DFT results

Formula & Symmetry & Case & Functional & Remark & Result & experiment \\
\hline
Tl2TiF6 & Fm-3m & - & r²SCAN+rVV10 & - & density ρ 6.28 g/cm³; formation energy ΔEcp relative to the most competing phases 31 meV per atom; E_coh 4.65 eV/atom & - \\
CaFeO(AsO₄) & #15 & - & DFT (r2SCAN) & - & average volume per atom 12.1 Å³ per atom & - \\
HfTiB4 & Immm & - & DFT (r2SCAN) & - & total magnetic moment per atom 0.00 μB per atom & - \\
TaReOsSi & #216 & - & DFT (r2SCAN) & - & total magnetic moment per atom 0.00 μB per atom & - \\
CaNi₂As₂ & #139 & - & DFT (PBEsol) & - & average volume per atom 16.1 Å³ per atom & - \\
KAsP₂S₆ & #4 & - & r²SCAN+rVV10 & - & average volume per atom 24.0 Å³ per atom & - \\
In3AlSe5S & Pm & - & DFT (r2SCAN) & - & density ρ 4.96 g/cm³; formation energy ΔEcp relative to the most competing phases 45 meV per atom; E_coh 3.41 eV/atom & - \\
TlMo₃S₃ & #176 & - & DFT (r2SCAN) & - & calculated E_gap 0.00 eV & - \\
Ca₂NiRhH₅ & #123 & - & DFT (r2SCAN) & - & ρph(300 K) along the best-conducting direction (r2SCAN) 4.73 μΩ cm; r2SCAN electrical resistivity anisotropy ratio (max/min) 1; phonon-limited resistivity at 77 K from the Ziman formula (r2SCAN) 0.53 μΩ cm; temperature coefficient of resistivity (TCR) due to electron-phonon scattering at 300 K, calculated with r2SCAN 0.578 % per K; Drude mean free time of electrons at 300 K from the r2SCAN functional 35.8 fs; Drude plasma frequency calculated with r2SCAN 5.38 eV & - \\
Hg₃I & #43 & - & r²SCAN+rVV10 & - & density ρ 9.69 g/cm³; E_coh 1.01 eV/atom; electronic DOS g(EF) 0.17 per eV per atom & - \\
Na₂O (sodium monoxide) & #225 & at 7.5 GPa & PET-OMAD-S (machine-learned potential) & without LO-TO splitting & maximum zone-center phonon frequency (no LO-TO splitting) 351 1/cm & - \\
LiNbWO₆ & #146 & - & hybrid DFT (HSE06) & - & E_f -2.40 eV/atom & - \\
GaNbTe & P4/nmm & - & r²SCAN+rVV10 & - & average volume per atom 19.5 Å³ per atom & - \\
Ag3SbPo4 & I-42m & - & DFT (r2SCAN) & - & density ρ 7.32 g/cm³; E_coh 2.40 eV/atom; electronic DOS g(EF) 0.216 per eV per atom & - \\
LiZn2GaO4 & I-42m & - & a calculation of effective masses (r²SCAN on HSE06's structure, without spin-orbit coupling) & - & average effective mass of holes 1.82 m₀; m*_DOS,e 0.30 m₀; lightest principal electron mass 0.30 m₀; m*e along the heaviest axis 0.31 m₀; vertical energy gap from the conduction band edge to the next band up 3.97 eV; hole DOS mass 3.30 m₀ & - \\
Sc₂InN₃ & #139 & +1.5% biaxial strain in the (001) plane, other dimensions held & r²SCAN+rVV10 & - & elastic strain energy 7.254 meV per atom; average of the two in-plane principal stresses (tension taken as positive) 6.725 GPa & - \\
HfCu₂Ga₅ & #139 & - & DFT (r2SCAN) & - & density ρ 9.05 g/cm³; formation energy ΔEcp relative to the most competing phases 73 meV per atom; E_coh 3.73 eV/atom; electronic DOS g(EF) 0.26 per eV per atom & - \\
SiGe & R-3m & +1% biaxial strain in the (0001) plane & GFN1-xTB (tight binding) & - & average volume per atom 23.4 Å³ per atom & - \\
TiSi₂C₃ & #119 & - & PET-OMAD-S (machine-learned potential) & - & E_f -0.11 eV/atom & - \\
Zr2Ni & I4/mcm & at 4.5 GPa & DFT (PBEsol) & - & calculated E_gap 0.00 eV & Zr2Ni (I4/mcm) at ambient pressure: band gap = 0 eV (a metal, no gap) \\
CsFeO₂ & #122 & - & r²SCAN+U & - & density ρ 4.94 g/cm³; formation energy ΔEcp relative to the most competing phases -107 meV per atom & - \\
Sr₂PtHfO₆ & #87 & - & hybrid DFT (HSE06) & - & calculated smallest direct gap 3.53 eV & - \\
Fr₂PoI₄Br₂ & #139 & - & r²SCAN, harmonic & - & lowest zone-centre optical mode frequency calculated with r2SCAN (negative if imaginary) -6 1/cm; r2SCAN wavenumber of the highest optical mode at Γ excluding the non-analytical term 165 1/cm; lowest phonon frequency at cell-doubling wave vectors from r2SCAN (negative values denote imaginary modes) 15 1/cm; maximum phonon wavenumber at the r2SCAN level 185 1/cm & - \\
HfTaC₂ & #123 & 1 + 1 superlattice & DFT (r2SCAN) & - & calculated E_gap 0.00 eV & - \\
Li₇Sm₂Os & #123 & - & DFT (r2SCAN) & 4f moments left out & total magnetic moment per atom 0.00 μB per atom & - \\
rock-salt columbium carbide & - & - & DFT (PBEsol) & - & compression modulus 321 GPa & bulk modulus = 320 GPa (298 K, isothermal) \\
willemite-II trisilicon tetranitride & - & at 2 GPa & DFT (PBEsol) & - & static relative permittivity 9.5 & Si3N4 (amorphous) at ambient pressure: static permittivity = 7 (low-frequency) \\
Cs₂LiAlF₆ & #166 & - & DFT (r2SCAN) & - & density ρ 4.46 g/cm³; formation energy ΔEcp relative to the most competing phases 20 meV per atom; E_coh 4.62 eV/atom & - \\
LiSi₂BO₆ & #1 & - & DFT (r2SCAN) & - & density ρ 2.67 g/cm³; formation energy ΔEcp relative to the most competing phases 30 meV per atom; E_coh 6.23 eV/atom & - \\
Sr₂GdAlO₅ & #46 & - & DFT (r2SCAN) & - & density ρ 5.92 g/cm³; formation energy ΔEcp relative to the most competing phases 6 meV per atom; E_coh 6.15 eV/atom & - \\
La₂YCu₃O₈ & #123 & - & DFT (r2SCAN) & - & density ρ 7.00 g/cm³; formation energy ΔEcp relative to the most competing phases 63 meV per atom; E_coh 5.64 eV/atom & - \\
antifluorite Mg2Ge & Fm-3m & - & LDA (VWN) & doubtful: the gap is so narrow that the bands may be crossed or inverted & calculated Eg (direct) 0.960 eV & smallest direct gap = 1.6 eV (fluorite, Γ15 to Γ1 transition, from optical spectra) \\